{"formula": "cubic AuMgZnZr", "sg": "F-43m", "xc": "r2SCAN", "remark": "without LO-TO splitting", "ω_max(Γ) [cm-1]": 246}
{"formula": "tetragonal CsLiO2Zn", "sg": "I-4m2", "xc": "WC", "remark": "without LO-TO splitting", "ω_max(Γ) [cm-1]": 523}
{"formula": "BaLaTe2", "sg": "R-3m", "xc": "SOGGA", "remark": "without LO-TO splitting", "ω_max(Γ) [cm-1]": 144}
{"formula": "monoclinic InSSb3Te5", "sg": "Cm", "xc": "rVV10", "remark": "without LO-TO splitting", "ω_max(Γ) [cm-1]": 176}
{"formula": "tetragonal CO2", "sg": "P42/mnm", "case": "under 2 GPa", "xc": "PBEsol+D3(BJ)-ATM", "remark": "without LO-TO splitting", "ω_max(Γ) [cm-1]": 2345, "experiment": "CO2 (alpha-CO2 (cubic), Pa-3): highest zone-centre phonon 2344 cm⁻¹ (film, 65 K, infrared transmission spectroscopy)"}
{"formula": "hexagonal CuInTi", "sg": "P63/mmc", "xc": "r2SCAN", "remark": "without LO-TO splitting", "ω_max(Γ) [cm-1]": 242}
{"formula": "orthorhombic F7MnRbZr", "sg": "Cmcm", "xc": "r²SCAN+U", "remark": "has imaginary modes; without LO-TO splitting", "ω_max(Γ) [cm-1]": 583}
{"formula": "monoclinic CuC4N2H4Cl2", "sg": "C2/m", "xc": "r²SCAN+rVV10", "remark": "without LO-TO splitting", "ω_max(Γ) [cm-1]": 3229}
{"formula": "monoclinic AlInPSb", "sg": "P21/m", "xc": "PBEsol", "remark": "without LO-TO splitting", "ω_max(Γ) [cm-1]": 371}
{"formula": "rhombohedral HgPb3S3Se", "sg": "R3m", "xc": "PBEsol", "remark": "without LO-TO splitting", "ω_max(Γ) [cm-1]": 224}
{"formula": "ScRhGa", "sg": "P-6m2", "xc": "HSEsol+SOC", "remark": "without LO-TO splitting", "ω_max(Γ) [cm-1]": 253}
{"formula": "rhombohedral BeCd2Se4Zn", "sg": "R3m", "xc": "r2SCAN", "remark": "without LO-TO splitting", "ω_max(Γ) [cm-1]": 527}
{"formula": "monoclinic CdMgO7Zn5", "sg": "Cm", "xc": "MACE-MPA-0 (machine-learned potential)", "remark": "without LO-TO splitting", "ω_max(Γ) [cm-1]": 542}
{"formula": "Hf2V3Pt", "sg": "R-3m", "xc": "HSE06", "remark": "without LO-TO splitting", "ω_max(Γ) [cm-1]": 322}
{"formula": "trigonal FIrS", "sg": "P3m1", "case": "under 4 GPa", "xc": "SevenNet-l3i5+D3(BJ) (machine-learned potential)", "remark": "without LO-TO splitting", "ω_max(Γ) [cm-1]": 440}
{"formula": "monoclinic SSe", "sg": "C2", "xc": "r²SCAN+rVV10", "remark": "without LO-TO splitting", "ω_max(Γ) [cm-1]": 539}